DFT results

With r²SCAN+U, we obtain for CaCo3(CO3)4 in P1 a maximum integrated spin magnetization within an atomic sphere of 2.63 μB.
With r2SCAN, we obtain for TaFe3Ni12 in P4/mmm a maximum integrated spin magnetization within an atomic sphere of 3.27 μB.
With r2SCAN, we obtain for Sc6MgHf2 in P-6m2 a maximum integrated spin magnetization within an atomic sphere of 0.60 μB, an average spin splitting in the highest 1 eV of occupied states of 0.007 eV, an average spin splitting in the lowest 1 eV of unoccupied states of 0.005 eV, a maximum current spin polarization of 0.0 % and an energy difference E_non-AM − E_AM between the most stable non-altermagnetic and altermagnetic orders of -0.8 meV per magnetic atom.
With r2SCAN, we obtain for Zr3Fe in Pnma a maximum integrated spin magnetization within an atomic sphere of 0.95 μB.
With r2SCAN, we obtain for V4Zn5 in I4/mmm a maximum integrated spin magnetization within an atomic sphere of 0.83 μB, an average spin splitting in the highest 1 eV of occupied states of 0.059 eV, an average spin splitting in the lowest 1 eV of unoccupied states of 0.067 eV, a maximum current spin polarization of 16 % and an energy difference E_non-AM − E_AM between the most stable non-altermagnetic and altermagnetic orders of 2.2 meV per magnetic atom.
With r²SCAN+U+rVV10, we obtain for FeRhI6 in P-31m a maximum integrated spin magnetization within an atomic sphere of 3.84 μB.
Calculations on FeNbO4 in Pnc2 with r²SCAN+U yield a maximum integrated spin magnetization within an atomic sphere of 4.00 μB, an average spin splitting in the highest 1 eV of occupied states of 0.058 eV, an average spin splitting in the lowest 1 eV of unoccupied states of 0.033 eV and an energy difference E_non-AM − E_AM between the most stable non-altermagnetic and altermagnetic orders of 0.6 meV per magnetic atom.
With r²SCAN+rVV10, we obtain for CrTe2 in C2/m a maximum integrated spin magnetization within an atomic sphere of 3.24 μB.
When NbMnP (Pnma) is measured, the ordered moment is 1.2 μB (orthorhombic Pnma, for Mn, earlier magnetic structure determination). Calculations on NbMnP in Pnma with r2SCAN yield a maximum integrated spin magnetization within an atomic sphere of 2.48 μB, an average spin splitting in the highest 1 eV of occupied states of 0.088 eV, an average spin splitting in the lowest 1 eV of unoccupied states of 0.067 eV and a maximum current spin polarization of 11 %.